First-principles data

Cr2Nb11O8 (I4/mmm) / r2SCAN / magnetic moment: 0.0 μ_B/atom
YNi$_{2}$Al$_{2}$ (I4/mmm) / r2SCAN / abs. cross section per particle volume (small sphere in water, 400–700 nm): 23 μm²/μm³ / abs. cross section per particle volume (small sphere in water, 700–1350 nm): 5.2 μm²/μm³
amorphous Si60La25Al15 oxynitride with 48% N / r²SCAN+rVV10 (remark: a learned potential made the glass) / mass density (ρ): 4.039 g/cm³ / elastic modulus: 128.187 GPa / average number of nearest neighbors per cation: 4.793 / average bond distance: 2.043 angstrom / per-atom formation energy: -2.277 eV atom⁻¹
Sr$_{5}$Ag$_{2}$O$_{8}$ (I4/mmm) / HSE06 / high-frequency dielectric constant: 4.25 / n: 2.06 / refractive index anisotropy (Δn): 0.293 / normal-incidence reflectivity from ε$_{∞}$: 0.120 / clamped-ion polarisability: 27.9 Å³ per formula unit
Y$_{2}$Co$_{12}$P$_{7}$ (P-6) / r2SCAN / saturation magnetic polarisation J$_{s}$: 0.43 T / degree of spin polarisation at the Fermi energy: 76 %; vs experimental value: saturation moment per atom = 0.1762 μB (powder, 1.4 K, pulsed-field magnetisation up to 56 T)
Ta3Ru4Al (P4/mmm) / r2SCAN / calculated band-gap energy: 0.0 eV
TiNiC (P-62m) / HSE06 / calculated band-gap energy: 0.0 eV
γ-P$_{3}$N$_{5}$, T = 600 K / r2SCAN / median phonon group velocity (heat-carrying modes, κ$_{max}$ direction): 6.2 km/s / median relaxation time of heat-carrying phonons along the highest-κ direction: 3.0 ps
CoNi (P-3m1), (10-11) surface, 6.2 Å film / HSE06 / calculated band-gap energy: 0.0 eV
K4H3F (I4/mmm), at 1.5 GPa / HSE06+BSE / lowest direct exciton binding energy: 0.984 eV / energy of the lowest optically active exciton: 3.829 eV / refractive index n at 589 nm with electron-hole interaction: 1.852
Ba$_{2}$Mg$_{3}$Ga (R-3m) / r2SCAN / unscreened Drude ħω_p: 3.38 eV / minimum unscreened ħω_p over polarizations: 3.22 eV / lowest plasmon energy ħω_pl: 9.41 eV / quasi-static Q$_{LSPR}$ (−ε$_{1}$/ε$_{2}$) at 633 nm: 0.49 / solar absorptance of an opaque sample: 36 % / luminous transmittance of a 10 nm thick film: 35 %
Rb2Y2Te3Se (P3m1) / r²SCAN+rVV10 / Se-site V$_{zz}$: -2.57 ×10²¹ V/m² / quadrupole asymmetry parameter for selenium: 0.00
Ba3GaAlSi2 (Imm2) / r2SCAN / compression modulus: 38 GPa
MnCo$_{3}$Al$_{2}$ (P-3m1), uniaxial [0001] strain of +1.5% / PBEsol+DMFT / maximum dynamically screened moment of a d shell in the paramagnetic state: 3.228 μ_B / largest equal-time local magnetic moment of any d shell: 3.452 μ_B
Mn$_{2}$(PO$_{4}$)(P$_{2}$O$_{7}$) (P-1) / r²SCAN+U / m$_{h}$* at 8° from [1−11]: 3.9 m0 / m$_{h}$* at 17° from [10−1]: 7.4 m0 / m$_{h}$* at 12° from [110]: 22 m0
La$_{2}$RhTl$_{8}$ (P4/mmm) / r2SCAN / N(E$_{F}$): 0.44 per eV per atom